Simulation summary

r²SCAN with HSE06 band edges predicts that a Mg-for-Si substitution in zinc-blende GeSi [F-43m] (under the most favorable growth conditions for the defect) has a defect formation energy at the valence band maximum (q = 0) of 2.61 eV, a defect formation energy at the valence band maximum (q = -1) of 2.85 eV and a defect formation energy at the valence band maximum (q = -2) of 3.42 eV.
r2SCAN meta-GGA predicts that In5Ga2Sn4 [C2/m] has a minimum gallium–tin bond distance d_min of 2.81 Å, a minimum indium–gallium bond distance d_min of 3.04 Å and a nearest-neighbour spacing d(In–In) of 3.08 Å.
r2SCAN meta-GGA predicts that Ag3Sn4 [C2/m] has an unscreened Drude ħω_p of 6.47 eV, a lowest bare plasma energy over all polarisations of 6.02 eV, a lowest plasmon energy of 12.07 eV, a localised surface plasmon Q factor (−ε_1/ε_2) for 633 nm light of 1.2, a solar absorptance of an opaque sample of 21 % and a visible light transmittance of a 10 nm film of 20 %.
r2SCAN meta-GGA predicts that LiSr4Tl3 [R-3m] has a V_zz at the Li nucleus of -0.01 ×10²¹ V/m².
r²SCAN+U+rVV10 predicts that Tl2AgVCl6 [C2/m] has a Tl 6s PDOS per atom integrated over occupied states of 2.0, an occupied Tl 6s band center relative to the valence band maximum of -3.64 eV, a Tl 6p PDOS per atom integrated over occupied states of 0.7, an Ag 4d PDOS per atom integrated over occupied states of 9.9, an occupied Ag 4d band center relative to the valence band maximum of -1.80 eV and a V 3d PDOS per atom integrated over occupied states of 3.4.
HSE12 predicts that a (010)-oriented surface of TlTaSe3 [Pnma] (t_film = 5.4 Å) has a theoretical direct gap E_g,dir of 2.003 eV.
r²SCAN+U+rVV10 shifted to the HSE06 gap predicts that Na2CrSnBr6 [P1] has a theoretical E_onset − E_g of 0.08 eV, an energy at which direct absorption first reaches 10 per micrometre of 3.39 eV, a direct absorption coefficient at 589 nm of 0.00 per μm and an ideal solar cell efficiency for a 0.5 μm thick absorber with direct absorption only of 9.1 %.
r2SCAN meta-GGA gives FeGa [Pm-3m] (without spin polarization) a mean atomic volume of 12 Å^3/atom. In the lab, FeGa (R-3m) shows a volume of 13.33 Å³/atom (diffraction).
r2SCAN meta-GGA gives ScMg3B8 [P6/mmm] a density ρ of 2.92 g/cc, an energy above the convex hull of competing phases of 7 meV per atom, a cohesive energy E_c of 5.25 eV per atom and a DOS at the Fermi level of 0.19 per eV per atom.
r2SCAN meta-GGA predicts that HfMnSb [Pnma] has a largest sphere-integrated spin magnetisation of 3.37 Bohr magnetons, an avg. spin splitting (VBM − 1 eV to VBM) of 0.058 eV, an average spin splitting within 1 eV above the conduction band minimum of 0.080 eV, a maximum current spin polarization of 8 % and an energy of the lowest competing magnetic order relative to the lowest altermagnetic order of 24 meV per magnetic atom.
r2SCAN meta-GGA gives Ti5Sn3As [P6_3/mcm] an average volume of titanium atoms by Bader partitioning of 12.1 Å3, an average volume of tin atoms by Bader partitioning of 27.5 Å3 and an average volume of arsenic atoms by Bader partitioning of 20.6 Å3.
HSE06 hybrid DFT gives a S-for-O substitution next to a Ga-for-Zn substitution in wurtzite zinc(II) oxide (remark: the host may rearrange around S_O(+2)) an association energy for p-type limit, E_F = E_v (energy released on pairing) of -0.34 eV.
r²SCAN shifted to the HSE06 gap gives Rb2RhF6 [P-3m1] a theoretical E_onset − E_g of 0.07 eV, an energy at which direct absorption first reaches 10 per micrometre of 3.48 eV, a direct absorption coefficient at 589 nm of 0.00 per μm and an ideal solar cell efficiency for a 0.5 μm thick absorber with direct absorption only of 4.6 %.
r2SCAN meta-GGA gives Sc3ZnO [Pm-3m] (partner: Mg(0001)) a r2SCAN work of adhesion to Mg(0001) of 1.95 J/m^2.
SevenNet-l3i5 (machine-learned potential) gives CdAlGeN3 [P2_1] an arithmetic mean of the Voigt and Reuss shear moduli of 76.42 GPa, an E_VRH of 197.4 GPa, a highest Γ-point phonon frequency of the simulation cell of 755.4 cm^-1, a Poisson's ratio (Hill) of 0.291, a polycrystalline P-wave velocity of 6.791 km s⁻¹ and an aggregate shear-wave velocity V_S of 3.684 km s⁻¹.
PET-OMat-S (machine-learned potential) gives Sr4Sc4In3Ga [I4mm] (+1% axial strain in the [110] direction) a strain energy E_s of 0.668 meV per atom and an applied uniaxial stress (σ > 0 for tension) of 0.622 GPa.
r²SCAN+rVV10 shifted to the HSE06 gap gives K3Ga3As4 [Pnna] an a-axis refractive index at 589 nm of 3.55, a refractive index along the b axis at 589 nm of 3.13 and an index of refraction for c-polarized light (589 nm) of 3.48.
r2SCAN meta-GGA predicts that Ru2ZnSn [Fm-3m] has a magnitude of the Ru spin magnetic moment with spin-orbit coupling of 0.22 Bohr magnetons and a total spin moment (SOC included) of 0.46 μB per formula unit.
r²SCAN+U predicts that Ta3VO8 [Cm] has a V_zz at the V nucleus of 0.80 ×10²¹ V/m², an asymmetry parameter η of the V EFG tensor of 0.71, an absolute value of the nuclear quadrupole coupling constant of vanadium of 1.00 MHz and a highest NQR transition frequency for V of 0.203 MHz.
r2SCAN meta-GGA gives cubic Laves phase ytterbium dialuminide a modulus of rigidity of 55.9 GPa, an elastic modulus (E) of 133 GPa, a Poisson ratio (ν) of 0.19, a density ρ of 6.29 g/cc, a bulk modulus of elasticity of 71.2 GPa and a universal anisotropy factor A_U of 0.01. Experimentally, it has a Poisson's ratio of 0.102, a density of 6.168 g/cm³ (X-ray density) and a bulk modulus of 46.7 GPa (290 K).
r²SCAN+rVV10 gives PtAlTe4 [C2/m] a theoretical single-layer band gap of 0.00 eV.
r²SCAN with HSE06 band edges gives an O-on-Cl antisite in BaSbO2Cl [Cmcm] (remark: further charges may be stable) a (+/-) thermodynamic transition level above the valence band edge of 1.68 eV and a (+/-) thermodynamic transition level below the conduction band edge of 2.30 eV.
r2SCAN meta-GGA gives P23Zr77 metallic glass (remark: a learned potential made the glass; this method failed its lab check) an overall thermal conductivity λ at 300 K of 4.45 W/mK, an electronic part of the thermal conductivity (κ_el) at 300 K of 3.92 W/mK and a lattice thermal conductivity at 300 K of 0.53 W/mK.
r²SCAN+rVV10 predicts that C7H8Cl3N4ORe [P-1] has an elastic modulus c45 of 3.4 GPa, an elastic modulus c46 of 1.2 GPa and an elastic modulus c56 of 1.0 GPa.